First-principles data

r²SCAN+rVV10 gives rhombohedral KIO$_{3}$ (R3c, No. 161) a volume of 17 Å³ per atom. In the lab, KIO3 (P1) shows a volume of 17.76 Å³/atom (diffraction). PET-OMat-S (machine-learned potential) predicts that hexagonal MgB$_{2}$ ((11$\bar{2}$0) biaxial strain, ε = -0.8%) has an energy relative to the unstrained cell of 1.804 meV/atom and a mean in-plane stress, positive in tension of -3.541 GPa. r²SCAN predicts that orthorhombic Cd$_{2}$GeO$_{4}$ (Cmcm, No. 63) has a magnetic moment of 0.0 μB per atom. r²SCANh gives rhombohedral FeF3 (R-3c) a volume of 13 Å³ per atom. Experimentally, it has a volume of 12.98 Å³/atom (diffraction). r²SCAN+rVV10 predicts that monoclinic PbAlF$_{5}$ (C2/m, No. 12) has a density of 6.45 g/cm³, an energy above competing phases of 53 meV/atom and a cohesive energy of 4.92 eV/atom. HSE06 predicts that orthorhombic GeS (Pnma) has a theoretical least direct gap of 1.76 eV. Measurements on GeS (Pnma) find a smallest direct gap of 1.6 eV (single crystal, room-temperature absorption). HSE06 gives a neutral vacancy on the Zr sublattice in rhombohedral ZrNI (R$\bar{3}$m, No. 166) (24-atom supercell) (remark: doubtful: the moment doesn't fit the electron count, so bands are partly filled on this k-mesh) a theoretical widest gap near the Fermi level of 1.123 eV, a theoretical gap between filled and empty levels of 0.000 eV, a net spin moment of the cell of 1.749 μB and a largest spin moment on one atom of 0.521 μB. r²SCAN predicts that zincblende CdTe has an electron effective mass of 0.09 electron masses. When it is measured, the electron mass is 0.096 m_e (cubic). r²SCAN gives trigonal CsRb$_{2}$KW$_{2}$O$_{8}$ (P$\bar{3}$m1, No. 164) a volume of 21 Å³ per atom. DD-r²SCANH with spin-orbit coupling predicts that tetragonal Li$_{4}$UO$_{5}$ (I4/m, No. 87) has a theoretical band gap of 4.6 eV. r²SCAN gives monoclinic BeB$_{6}$C (C2/m, No. 12) a density of 2.52 g/cm³, an energy above competing phases of -37 meV/atom and a cohesive energy of 6.26 eV/atom. r²SCAN predicts that trigonal KLiSO$_{4}$ has a density of 2.40 g/cm³, an energy above competing phases of -8 meV/atom and a cohesive energy of 4.45 eV/atom. Experimentally, KLiSO4 (P63) has a density of 2.393 g/cm³ (293 K). HSE06 predicts that the rhombohedral AgGaNBr (11$\bar{2}$0) surface (R3m, No. 160) (slab thickness = 5.0 Å) has a surface ionization energy of 6.2 eV. r²SCAN+rVV10 gives hexagonal Th$_{5}$Bi$_{3}$Sb (P6$_{3}$/mcm, No. 193) a formation energy of -0.8 eV per atom. PBEsol predicts that tetragonal LiAgAl$_{2}$ (P4/mmm, No. 123) has a logarithmic mean energy of the phonons that couple of 19.1 meV, a London penetration depth without defects of 29 nm, a coherence length without defects of 6300 nm and a product of λ and the phonons' mean square energy of 247 meV². PBE gives rhombohedral NaZn$_{4}$Sb$_{3}$ (R$\bar{3}$m, No. 166) a volume of 25 Å³ per atom. As measured, NaZn4Sb3 (P63/mmc) has a volume of 24.94 Å³/atom (295 K, diffraction). r²SCAN gives monoclinic Gd$_{2}$Mn$_{2}$C$_{3}$ (C2/m, No. 12) (remark: the magnetic order is undecided) a magnetic moment of 0.0 μB per atom. PBE predicts that cubic YCd$_{3}$ (Pm$\bar{3}$m, No. 221) (wavelength: 633, thickness: 10) has a redness a* of 0.00, a yellowness b* of 9, a chroma C* of 9, a share of sunlight that a flat surface absorbs of 33 %, a share of daylight that a film 10 nm thick passes of 37 % and a width of the hyperbolic range of photon energy of 0.00 eV. r²SCANh gives monoclinic NaGdTiGeO$_{6}$ (Pc, No. 7) a largest atomic moment of 6.89 μB, a magnetisation of 0.77 T and a lead of parallel spins over the best other order of 0.0 meV per magnetic atom. r²SCAN gives NdCo₂B₂ (P2₁/c) a density of 7.56 g/cm³, an energy above competing phases of 55 meV/atom and a states at Fermi level of 0.44 per eV per atom. r²SCAN gives purple plague (AuAl$_{2}$) a reflectance at 633 nm of 78 %, a contrast of the reflectance between polarisations at 633 nm of 0 points and a ratio of the second-greatest to the greatest of the three principal plasma energies of 1. PBE gives YO(OH) (P213) a density of 4.53 g/cm³, an energy above competing phases of 50 meV/atom and a cohesive energy of 5.77 eV/atom. r²SCAN predicts that hexagonal MgIrB (P6$_{2}$22, No. 180) has a theoretical band gap of 0.0 eV. PBEsol gives an Ag atom occupying a Cd lattice site (site 2 of 2) in trigonal ordered Cd$_{0.5}$Zn$_{0.5}$O (P3m1, No. 156) (substituted fraction x = 1/8) a net spin moment of the cell of 1.062 μB and a largest spin moment on one atom of 0.298 μB. r²SCAN predicts that tetragonal Y$_{2}$Th$_{3}$MoO$_{12}$ (P4/nbm, No. 125) has a formation energy of -3.7 eV per atom. PBEsol predicts that NaCl-type CsBr (remark: without LO-TO splitting) has a highest zone-center phonon of 72 cm⁻¹. Experiment gives CsBr (Pm-3m) a highest zone-centre phonon of 76.39 cm⁻¹ (measured phonon dispersion). r²SCAN+U predicts that tetragonal VO$_{2}$ (I4/mmm, No. 139) has a density of 2.47 g/cm³. In experiments on VO2 (monoclinic, P21/c), the density is 4.65 g/cm³ (X-ray density). r²SCAN gives LiMgPd (Pbam) a volume of 16 Å³ per atom. GFN1-xTB (tight binding) gives Ti (Fm-3m) a volume of 18 Å³ per atom. As measured, Ti (P63/mmc) has a volume of 17.66 Å³/atom (diffraction). r²SCAN predicts that rhombohedral CsTaWO$_{6}$ (R3m, No. 160) (remark: without LO-TO splitting) has a highest zone-center phonon of 928 cm⁻¹. HSE06@PBE predicts that tetragonal YPS$_{4}$ (I$\bar{4}$, No. 82) (at the lattice parameters of InPS$_{4}$) has a theoretical smallest direct gap of 3.601 eV. G0W0 from HSE06 gives trigonal Cs$_{2}$H$_{17}$ (P3, No. 143) (start: HSE06) a least direct gap by G0W0 from HSE06 of 5.81 eV and an excess of the least direct gap over the band gap by G0W0 from HSE06 of 0.09 eV.